First-principles data

OsSbV14 [#221] was studied in a learned potential, quasi-harmonic to first order, at constant pressure, on a structure that the potential relaxed and DFT didn't, where its heat capacity at constant pressure at 300 K by a learned potential equals 370 J/(mol K).

When F2Sr (Fm-3m) is measured, the linear thermal expansion coefficient is 18.4 10⁻⁶/K (293 K), the Grüneisen parameter is 1.62 (CaF2 structure, thermodynamic), the heat capacity is 69.9 J/(mol K) (295 K) and the standard entropy is 82.1 J/(mol K) (298 K). cubic F2Sr was studied in PET-OMAD-S (machine-learned potential), where its mean linear thermal expansion coefficient at 300 K equals 18.75 10⁻⁶/K, its mean Grüneisen parameter at 300 K equals 1.747, its heat capacity at constant pressure at 300 K equals 70.14 J/(mol K) and its entropy at 298.15 K equals 82.71 J/(mol K).

GeO12Ta4 [#82] was studied in PET-OMAD, quasi-harmonic to first order, at constant pressure (on a structure that the potential relaxed and DFT didn't), where its heat capacity at constant pressure at 300 K by a learned potential equals 318 J/(mol K).

AlGe2Sm2 [#71] was studied in PET-OMat, quasi-harmonic to first order, at constant pressure, on a structure that the potential relaxed and DFT didn't, where its heat capacity at constant pressure at 300 K by a learned potential equals 123.0 J/(mol K).

When Na (Im-3m) is measured, the linear thermal expansion coefficient is 70 10⁻⁶/K (273 to 323 K), the Grüneisen parameter is 1.285 (derived from tabulated expansion, bulk modulus, density and specific heat), the heat capacity is 6.74 cal/(mol K) (bcc, 293 K) and the standard entropy is 51.21 J/(mol K) (298 K). bcc Na was studied in PET-OMAD-S (machine-learned potential) (remark: doubtful), where its mean linear thermal expansion coefficient at 300 K equals 58.78 10⁻⁶/K, its mean Grüneisen parameter at 300 K equals 1.256, its heat capacity at constant pressure at 300 K equals 26.17 J/(mol K) and its entropy at 298.15 K equals 49.00 J/(mol K).

Within PET-MAD corrected by r2SCAN, by thermodynamic integration, O7Sr3Zr2 [#139] is found to have a melting point of 2496 K, a heat of fusion by a potential corrected by DFT of 334 kJ/mol and a change of volume on melting by a potential corrected by DFT of 17.8 %.

SrSiF6 [R-3m] was studied in PBEsol, quasi-harmonic to first order, at constant pressure, where its heat capacity at constant pressure at 300 K by PBEsol equals 161.6 J/(mol K).

Within r2SCAN, harmonic, at constant volume, O6Pb2SbTm [#15] is found to have a harmonic heat capacity at 298 K by r2SCAN of 206 J/(mol K).

Within DFT (PBEsol), HgMgS2 [#115] is found to have a lowest optical phonon at the zone centre (negative if imaginary) of 52.91 cm⁻¹, a mean Grüneisen parameter at 300 K of 0.247, a heat capacity at constant pressure at 300 K of 90.88 J/(mol K) and an entropy at 298.15 K of 139.36 J/(mol K).

Within DFT (PBEsol), Ga2NP [#115] is found to have a lowest optical phonon at the zone centre (negative if imaginary) of 126.0 cm⁻¹, a mean linear thermal expansion coefficient at 300 K of 5.558 10⁻⁶/K, a thermal expansion coefficient across the c axis at 300 K of 6.511 10⁻⁶/K, a thermal expansion coefficient along the c axis at 300 K of 3.652 10⁻⁶/K, a mean Grüneisen parameter at 300 K of 0.887 and a heat capacity at constant pressure at 300 K of 82.44 J/(mol K).

Within PBEsol, quasi-harmonic to first order, at constant pressure, Nb3Ga2 [P4/mbm] is found to have a heat capacity at constant pressure at 300 K by PBEsol of 118.0 J/(mol K).

Within DFT (PBEsol), SnOS [P213] is found to have a lowest optical phonon at the zone centre (negative if imaginary) of 103.3 cm⁻¹, a mean linear thermal expansion coefficient at 300 K of 8.552 10⁻⁶/K, a mean Grüneisen parameter at 300 K of 1.225, a heat capacity at constant pressure at 300 K of 64.74 J/(mol K) and an entropy at 298.15 K of 77.61 J/(mol K).

Within a learned potential, harmonic, at constant volume, on a structure that the potential relaxed and DFT didn't, BaK2O8S2 [#166] is found to have a harmonic heat capacity at 298 K by a learned potential of 224 J/(mol K).

Within PET-OMAD-S (machine-learned potential), NaPZn [#129] is found to have an entropy at 298.15 K of 97.26 J/(mol K).

Within a learned potential, harmonic, on a structure that the potential relaxed and DFT didn't, BeMgSi [#194] (element: Mg) is found to have a ratio of the lowest phonon gap's upper edge to its lower (1 if there is no gap) by a learned potential of 1.48, a zero-point energy by a learned potential of 55.2 meV per atom, a vibrational entropy at 298 K by a learned potential of 66.9 J/(mol K), a mean frequency of Mg's vibrations by a learned potential of 182 cm⁻¹ and a root-mean-square displacement of Mg along one axis at 298 K by a learned potential of 0.113 Å.

K2Li3InTe4 [P42/nnm] (element: K) was studied in a learned potential, harmonic, on a structure that the potential relaxed and DFT didn't, where its ratio of the lowest phonon gap's upper edge to its lower (1 if there is no gap) by a learned potential equals 1.18, its zero-point energy by a learned potential equals 28.1 meV per atom, its vibrational entropy at 298 K by a learned potential equals 403 J/(mol K) and its mean frequency of K's vibrations by a learned potential equals 77 cm⁻¹.

Within PET-OMAD-S (machine-learned potential), rock-salt SbSc is found to have a mean linear thermal expansion coefficient at 300 K of 13.97 10⁻⁶/K, a mean Grüneisen parameter at 300 K of 1.766, a heat capacity at constant pressure at 300 K of 48.52 J/(mol K) and an entropy at 298.15 K of 70.32 J/(mol K).

Measurements on CNNaO (R3m) find a standard entropy of 96.64 J/(mol K) (298.15 K, critically evaluated thermochemical data). CNNaO [#160] was studied in DFT (PBEsol), where its entropy at 298.15 K equals 95.48 J/(mol K).

I16Pb7Pt [#2] (element: Pt) was studied in r2SCAN+rVV10, harmonic, at constant volume, where its harmonic heat capacity at 298 K by r2SCAN equals 593 J/(mol K).

Experiment gives Lu (A3 (hP2), P63/mmc) at ambient pressure a linear thermal expansion coefficient of 20 10⁻⁶/K (single crystal, along c, 297 K). Experiment gives Lu (P63/mmc) at ambient pressure a linear thermal expansion coefficient of 9.9 10⁻⁶/K (polycrystal, 295 K, CRC Handbook value), a linear thermal expansion coefficient of 4.8 10⁻⁶/K (in the basal plane, 295 K, CRC Handbook rare-earth table) and a heat capacity of 26.86 J/(mol K) (298.15 K). Experiment gives Lu (hcp, P63/mmc) at ambient pressure a Grüneisen parameter of 1.15. Lu [#194] (pressurized to 0.5 GPa) was studied in PET-OMAD-S (machine-learned potential), where its lowest optical phonon at the zone centre (negative if imaginary) equals 66.16 cm⁻¹, its mean linear thermal expansion coefficient at 300 K equals 9.533 10⁻⁶/K, its thermal expansion coefficient across the c axis at 300 K equals 7.940 10⁻⁶/K, its thermal expansion coefficient along the c axis at 300 K equals 12.72 10⁻⁶/K, its mean Grüneisen parameter at 300 K equals 0.925 and its heat capacity at constant pressure at 300 K equals 24.78 J/(mol K).

Li2CdCl4 [Pc] was studied in a learned potential, harmonic, at constant volume, on a structure that the potential relaxed and DFT didn't, where its harmonic heat capacity at 298 K by a learned potential equals 161.0 J/(mol K).

Within PBEsol, harmonic, BiBrO2Zn [#99] is found to have a ratio of the lowest phonon gap's upper edge to its lower (1 if there is no gap) by PBEsol of 1, a zero-point energy by PBEsol of 42.3 meV per atom, a vibrational entropy at 298 K by PBEsol of 153.5 J/(mol K) and a harmonic heat capacity at 298 K by PBEsol of 109.5 J/(mol K).

Within PET-OMAD-S (machine-learned potential), CdTe2Zn [#115] is found to have a mean linear thermal expansion coefficient at 300 K of 7.783 10⁻⁶/K, a mean Grüneisen parameter at 300 K of 0.777, a heat capacity at constant pressure at 300 K of 97.32 J/(mol K) and an entropy at 298.15 K of 175.36 J/(mol K).

Within PBEsol, harmonic, at constant volume, LiLuO2 [#141] is found to have a harmonic heat capacity at 298 K by PBEsol of 82.4 J/(mol K).

Within PET-MAD, harmonic, on a structure that the potential relaxed and DFT didn't, Cl2IZr3 [#12] is found to have a ratio of the lowest phonon gap's upper edge to its lower (1 if there is no gap) by a learned potential of 1.06, a zero-point energy by a learned potential of 30.3 meV per atom and a vibrational entropy at 298 K by a learned potential of 205.2 J/(mol K).

When NbFeSb (F-43m) is measured, the linear thermal expansion coefficient is 8 10⁻⁶/K (powder, 300 to 1073 K, high-temperature XRD in He). Within PET-OMAD-S (machine-learned potential), NbFeSb [F-43m] is found to have a mean linear thermal expansion coefficient at 300 K of 8.892 10⁻⁶/K, a mean Grüneisen parameter at 300 K of 1.890, a heat capacity at constant pressure at 300 K of 70.11 J/(mol K) and an entropy at 298.15 K of 87.33 J/(mol K).

Al2BeRh3 [#164] was studied in PET-OMAD-S (machine-learned potential), where its mean linear thermal expansion coefficient at 300 K equals 9.379 10⁻⁶/K, its mean Grüneisen parameter at 300 K equals 1.837, its heat capacity at constant pressure at 300 K equals 133.62 J/(mol K) and its entropy at 298.15 K equals 147.36 J/(mol K).

AcC6 [#191] was studied in PBEsol, harmonic, at constant volume, where its harmonic heat capacity at 298 K by PBEsol equals 82.6 J/(mol K).

Within a learned potential, harmonic, on a structure that the potential relaxed and DFT didn't, BaC2N2S2 [#15] is found to have a ratio of the lowest phonon gap's upper edge to its lower (1 if there is no gap) by a learned potential of 1.86, a zero-point energy by a learned potential of 81.8 meV per atom and a vibrational entropy at 298 K by a learned potential of 193.9 J/(mol K).

MgTiS3 [R-3] was studied in PET-OMAD-S (machine-learned potential), where its lowest optical phonon at the zone centre (negative if imaginary) equals 98.74 cm⁻¹, its mean linear thermal expansion coefficient at 300 K equals 11.80 10⁻⁶/K, its mean Grüneisen parameter at 300 K equals 1.355, its heat capacity at constant pressure at 300 K equals 114.15 J/(mol K) and its entropy at 298.15 K equals 137.75 J/(mol K).

Bi2Mg5Pb [#166] was studied in PET-OMAD, quasi-harmonic to first order, at constant pressure (on a structure that the potential relaxed and DFT didn't), where its heat capacity at constant pressure at 300 K by a learned potential equals 196.0 J/(mol K).

CN3Zr4 [#221] was studied in DFT (PBEsol), where its mean linear thermal expansion coefficient at 300 K equals 5.940 10⁻⁶/K, its mean Grüneisen parameter at 300 K equals 1.738, its heat capacity at constant pressure at 300 K equals 157.36 J/(mol K) and its entropy at 298.15 K equals 142.48 J/(mol K).